r²SCAN+rVV10 run on hexagonal AgBaP (10-11) (space group P6₃/mmc), half a plane of Ba termination above Ag finished: tensile surface stress averaged over directions = 0.2 N/m
BEEF-vdW run on trigonal Bi₂Ti₃HfP₂ (11-20) (space group P3m1), d_slab = 3.7 Å finished: density of states within about 0.2 eV of the Fermi level = 0.785 states/eV per atom
HSE06 run on orthorhombic AgBa₂O₃ (space group Immm) finished: elastic Debye temperature = 308.3 K
r2SCAN run on Ca2RuCu3Ge4 (space group P-4m2) finished: mean Bader charge (Ca) = 1.41 e, mean Bader charge (Ru) = -0.55 e, mean Bader charge (Cu) = -0.27 e, mean Bader charge (Ge) = -0.36 e
HSE06 run on hafnon (HfSiO₄), yttrium-yttrium pair (YHf–YHf) (remark: shallow levels aren't counted) finished: highest stable charge = 0 e, lowest stable charge = -2 e
r²SCAN with HSE06 band edges run on antifluorite Mg₂C, missing magnesium atom (VMg), growth conditions most conducive to defect formation finished: formation energy with Fermi level in mid gap = 1.66 eV
r2SCAN run on Cr5S8 (space group C2/m) (remark: only rough, in a semimetal) finished: ratio of the second-greatest to the greatest of the three principal plasma energies = 0.90
r²SCAN+rVV10 run on monoclinic Hg₃K₂Te₂ (space group C2/m) finished: electron mass (along b) = 0.16 m_e, electron mass (along c) = 0.21 m_e, electron mass (normal to the bc plane) = 0.61 m_e
r2SCAN run on Zr3Ta2Ge3 (space group P63/mcm) finished: interband ε2 (0.5 eV) = 49, interband ε2 (0.75 eV) = 35, interband ε2 (1 eV) = 24, interband ε2 (1.25 eV) = 28, interband ε2 (1.5 eV) = 27, interband ε2 (2 eV) = 24
r2SCAN run on triclinic V₂Bi₄O₁₁ (space group P-1) finished: vibrational free energy (50 K) = 58 meV/atom, vibrational free energy (100 K) = 54 meV/atom, vibrational free energy (200 K) = 40 meV/atom, vibrational free energy (298 K) = 17 meV/atom, vibrational free energy (600 K) = -91 meV/atom, vibrational free energy (1000 K) = -291 meV/atom
r²SCAN with HSE06 band edges run on scheelite-type VYO₄ (space group I4₁/a), magnesium replacing yttrium (Mg_Y), growth conditions most conducive to defect formation (remark: further charges may be stable) finished: formation energy with Fermi level in mid gap = 1.24 eV
rev-vdW-DF2 run on orthorhombic TiSi₃O₈ (space group Pmmm) finished: calculated smallest direct gap = 1.070 eV
r2SCAN run on rhombohedral RbPO₃ (space group R3m), without spin polarization finished: volume = 18 Å³ per atom [measured: RbPO3 (P21/c): volume = 16.50 Å³/atom (diffraction)]
r2SCAN run on PrIr3B2 (space group P6/mmm) finished: states at Fermi level with spin-orbit coupling = 0.41 per eV per atom
r²SCAN+rVV10 shifted to the HSE06 gap run on monoclinic AlPS₄ (space group C2/m) finished: refractive index at 589 nm (nearly perpendicular to the ab plane) = 2.31, refractive index at 589 nm (along b) = 2.51, refractive index at 589 nm (at 7° from a) = 2.61
r2SCAN run on CaAl4S7 (space group Pmn21) finished: static dielectric constant = 7
r2SCAN run on orthorhombic Co₂B (001) (space group Pnma), Co termination above B finished: moment within spheres of topmost atoms (Co) = 1.66 μB
r²SCAN+rVV10 run on triclinic Co(C₂H₈N₂)(C₂O₄) (space group P-1) finished: formation energy = -0.6 eV per atom
r2SCAN run on orthorhombic SnCu₅Th (space group Pnma) finished: mean Bader charge (Th) = 1.70 e, mean Bader charge (Cu) = -0.29 e, mean Bader charge (Sn) = -0.24 e
r²SCAN with spin–orbit coupling run on tetragonal Mn₂ThSi₂ (space group I4/mmm) finished: magnetic anisotropy constant = 1.80 MJ/m³, magnetic anisotropy energy = 0.50 meV per magnetic atom
r²SCAN with HSE06 band edges run on crystalline NbVN₂ electrode on amorphous Al₂O₃ (remark: a learned potential made the glass; doubtful) finished: hole barrier = 4.621 eV
r2SCAN run on SrCaPdSi3 (space group Fmmm) finished: interband ε2 (0.5 eV) = 45, interband ε2 (0.75 eV) = 26, interband ε2 (1 eV) = 10, interband ε2 (1.25 eV) = 8.1, interband ε2 (1.5 eV) = 10, interband ε2 (2 eV) = 11
PBEsol run on tetragonal Au₄VNb₃ (space group I4/mmm) finished: bulk modulus = 192 GPa
r²SCAN+rVV10 run on monoclinic AgC₄O₂Br₂ (space group P2₁/c) finished: electrons per atom (filled shells, Ag 4d) = 9.9, band centre from the valence band top (filled shells, Ag 4d) = -2.10 eV, electrons per atom (filled shells, C 2p) = 2.2, band centre from the valence band top (filled shells, C 2p) = -5.68 eV, electrons per atom (filled shells, O 2p) = 4.7, band centre from the valence band top (filled shells, O 2p) = -4.31 eV